r2SCAN+rVV10 gives triclinic C26H32N6NiO8 in P-1, triclinic a spin splitting between the valence band edges of 0.31 eV and a width of the fully spin-polarized energy window above the CBM of 0.32 eV. HSE06 hybrid DFT gives Cs3RbCo2Cl8 in P-3m1 a calculated band gap of 4.66 eV. r2SCAN+rVV10 gives a TiN(100)/ZnIn2Se4(001) junction, coincidence cell 2 (remark: this method failed a lab check: work of separation) a work of separation W_sep of 1.27 J/m². r2SCAN meta-GGA predicts that Na2PtF6 in P321 (at 300 K) has a heat-carrier mean free path (median) of 16 nm, a median group velocity of heat-carrying phonons of 1.5 km/s and a median phonon scattering time for heat-carrying modes of 9.3 ps. r2SCAN meta-GGA predicts that rhombohedral NiIr2Sn4 in R-3m, rhombohedral has an intensity reflection coefficient at 450 nm of 50 %, an intensity reflection coefficient at 550 nm of 51 %, an intensity reflection coefficient at 633 nm of 50 % and an intensity reflection coefficient at 650 nm of 50 %. r2SCAN meta-GGA gives monoclinic CuTi2O5 in C2/c, monoclinic a specific isochoric heat capacity cv at T = 298 K of 0.629 J/(g K). RPBE predicts that monoclinic Li2MoO3(TeO3) in P21/c, monoclinic has a calculated band gap of 3.07 eV. r2SCAN meta-GGA gives Fe2RhPt2 in C2/m an elastic modulus c44 of 95.1 GPa, an elastic modulus c55 of 59.6 GPa, an elastic modulus c66 of 122 GPa, an elastic modulus c15 of 30.1 GPa, an elastic modulus c25 of -22.7 GPa and an elastic modulus c35 of -23.5 GPa. r2SCAN meta-GGA gives monoclinic Ba4LaIr3O12 in C2/m, monoclinic a ΔE_hull of 0.0 meV per atom, a cohesive energy of 5.57 eV per atom, a volumetric mass density of 7.89 g/cm^3 and a formation energy with SOC of -2.205 eV per atom. HSE06 hybrid DFT predicts that a random solid solution of ZrS1.519Te0.481 in P-3m1, trigonal has a band gap from the valence band maximum to the conduction band edge near k = (0, 0.35, 0.33) of 1.04 eV. r2SCAN+U+rVV10 gives CoScCl6 in C2 an electron effective mass at 7° from [101] of 2.5 m0, a me* along b of 7.6 m0 and an electron effective mass at 7° from [10−1] of 28 m0. r2SCAN+U predicts that trigonal AgNiAlF6 in P-31c, trigonal has a Bader partial charge averaged over Ag sites of 0.85 e, a Bader partial charge averaged over Ni sites of 1.49 e, a Bader partial charge averaged over Al sites of 2.63 e and a Bader partial charge averaged over F sites of -0.83 e. r2SCAN meta-GGA predicts that the (10-10) facet of β-WSi2 (half a layer of W termination above 2 Si) has a surface relaxation Δz of the outer W atoms (relative to the slab center, outward positive) of -0.28 angstrom. r2SCAN meta-GGA predicts that hexagonal LaAuIn in P-62m, hexagonal has a vibrational free energy at 50 K of 15 meV per atom, a vibrational free energy at 100 K of 7 meV per atom, a vibrational free energy at 200 K of -24 meV per atom, a vibrational free energy at 298 K of -67 meV per atom, a vibrational free energy at 600 K of -245 meV per atom and a vibrational free energy at 1000 K of -541 meV per atom. OFR2 gives hexagonal Hf2Zr3NbN6 in P-6m2, hexagonal (remark: doubtful: it includes the strain energy of another functional's geometry) a formation energy from the elements of -1.84 eV per atom. HISS predicts that tetragonal HfCrN in P4/nmm, tetragonal has a calculated band gap of 0.00 eV. r2SCAN meta-GGA predicts that monoclinic ordered In0.75Al0.25N in Cm, monoclinic has a dν/dP of the highest-wavenumber mode of 6.0 cm-1/GPa, a mode Grüneisen parameter γ of the highest optical phonon of 1.43, a lowest mode Grüneisen parameter γi, excluding modes below 50 cm-1 of -1.0 and a bulk modulus of 154 GPa. HSE06+D3(BJ) predicts that trigonal Hf4PtS6Se4 in P3m1, trigonal has a me* of 0.56 m0. r2SCAN meta-GGA predicts that K2Os3NbO12 in C2 has a ΔE_hull of 39 meV per atom, a cohesive energy of 5.34 eV per atom, a volumetric mass density of 5.82 g/cm^3 and a formation energy with SOC of -1.650 eV per atom. HSE06 hybrid DFT gives Se substituting for P in BaPdCu5P2 in P4/mmm (1 in 8) a density of electronic states g(E) within roughly 0.4 eV on either side of the Fermi level of 0.171 states/eV per atom. r2SCAN + SOC gives mobile electrons in monoclinic Ca2Si5N8 in Cc, monoclinic a S (900 K, doping 1e+18 cm⁻³) of -568 uV/K, a S (900 K, doping 1e+19 cm⁻³) of -371 uV/K, a S (900 K, doping 1e+20 cm⁻³) of -185 uV/K and a S (900 K, doping 1e+21 cm⁻³) of -53 uV/K. r2SCAN meta-GGA predicts that the (001) facet of triclinic Lu5CdSc5SiO18 in P1, triclinic (remark: may be polar) has a surface energy of 1.16 J/m². BEEF-vdW gives fcc Ca in Fm-3m an elastic stiffness coefficient c33 of 21.5 GPa, an elastic stiffness coefficient c44 of 14.3 GPa and an elastic stiffness coefficient c66 of 14.3 GPa. Measurements on it find a C44 of 16.3 GPa (inelastic neutron scattering). r2SCAN meta-GGA gives cubic Ca6In2NF in Fm-3m, cubic a volume-normalised absorption cross-section of a small spherical particle in water over 400–700 nm of 12 μm²/μm³ and a volume-normalised absorption cross-section of a small spherical particle in water over 700–1350 nm of 16 μm²/μm³.